RuC3O3Cl2 (C2/m) by r²SCAN+rVV10 → atomic volume 17.8 Å^3/atom
Ag2Pt2Li (R-3m) by r2SCAN → atomic volume 15.3 Å^3/atom
Na3PO4 (P-43n) by r2SCAN → atomic volume 12.8 Å^3/atom
wurtzite BeO (P6_3mc), -0.5% biaxial strain in the (0001) plane by r2SCAN → atomic volume 6.8 Å^3/atom [expt.: unstrained BeO (P63mc): volume = 6.90 Å³/atom (diffraction)]